DFT results

- anatase titanium dioxide, pressurized to 3 GPa: PET-OMAD-S (machine-learned potential) minimum optical phonon frequency ω_min at the Γ point (imaginary modes negative) 134.5 cm⁻¹, average lattice thermal conductivity at 300 K 9.468 W m-1 K-1, lattice thermal conductivity perpendicular to the c axis at 300 K 11.30 W m-1 K-1, c-axis phonon thermal conductivity κph at T = 300 K 5.797 W m-1 K-1, average lattice thermal conductivity of the isotopically pure crystal at 300 K 9.497 W m-1 K-1 [expt.: TiO2 (I41/amd): thermal conductivity 13.9 W/(m K) (film, 345 nm, in the basal plane, 295 K, beam-offset time-domain thermoreflectance), thermal conductivity 4.3 W/(m K) (film, 345 nm, along c, 295 K, time-domain thermoreflectance); TiO2 (anatase, I41/amd): thermal conductivity 5.7 W/(m K) (300 nm polycrystalline sputtered film, through-thickness, electrical conductivity below 3 S/m, pulsed light heating thermoreflectance)]
- MoCu2Al (F-43m): MACE-MPA-0 (machine-learned potential) minimum optical phonon frequency ω_min at the Γ point (imaginary modes negative) 146.4 cm⁻¹
- AlB2-type scandium diboride, pressurized to 3 GPa: PBE minimum optical phonon frequency ω_min at the Γ point (imaginary modes negative) 424.4 cm⁻¹
- zinc selenide (P6_3/mmc): PBEsol minimum optical phonon frequency ω_min at the Γ point (imaginary modes negative) 52.00 cm⁻¹
- B4 magnesium selenide, (0001) biaxial strain, ε = -2%: PBEsol minimum optical phonon frequency ω_min at the Γ point (imaginary modes negative) 49.73 cm⁻¹, average lattice thermal conductivity at 300 K 15.15 W m-1 K-1, lattice thermal conductivity perpendicular to the c axis at 300 K 14.23 W m-1 K-1, c-axis phonon thermal conductivity κph at T = 300 K 16.97 W m-1 K-1, average lattice thermal conductivity of the isotopically pure crystal at 300 K 16.10 W m-1 K-1
- Zr3MoN4 (P-6m2): MACE-MPA-0 (machine-learned potential) minimum optical phonon frequency ω_min at the Γ point (imaginary modes negative) 69.98 cm⁻¹
- AlB2-type hafnium diboride, pressurized to 7.5 GPa: r2SCAN minimum optical phonon frequency ω_min at the Γ point (imaginary modes negative) 464.4 cm⁻¹, phonon resistivity ρph perpendicular to c at T = 300 K 4.216 μΩ-cm, phonon-limited electrical resistivity ρc at 300 K 5.121 μΩ-cm, λep 0.128, conduction-electron mean free path at 300 K 50.53 nm [expt.: HfB2 (P6/mmm) at ambient pressure: resistivity 10 μΩ cm]
- CaAuSb (P6_3/mmc): PBEsol minimum optical phonon frequency ω_min at the Γ point (imaginary modes negative) -53.35 cm⁻¹
- AlBNP (P3m1): PBEsol minimum optical phonon frequency ω_min at the Γ point (imaginary modes negative) 177.7 cm⁻¹, average lattice thermal conductivity at 300 K 193.2 W m-1 K-1, lattice thermal conductivity perpendicular to the c axis at 300 K 229.2 W m-1 K-1, c-axis phonon thermal conductivity κph at T = 300 K 121.3 W m-1 K-1, average lattice thermal conductivity of the isotopically pure crystal at 300 K 197.6 W m-1 K-1
- NbMo2 (P-3m1): PET-OMAD-S (machine-learned potential) minimum optical phonon frequency ω_min at the Γ point (imaginary modes negative) 189.6 cm⁻¹
- TiNb2CN2 (I4/mmm): PET-MAD-S 1.6 (machine-learned potential) minimum optical phonon frequency ω_min at the Γ point (imaginary modes negative) 128.6 cm⁻¹
- HfTa2C3 (P-3m1): r2SCAN minimum optical phonon frequency ω_min at the Γ point (imaginary modes negative) 101.2 cm⁻¹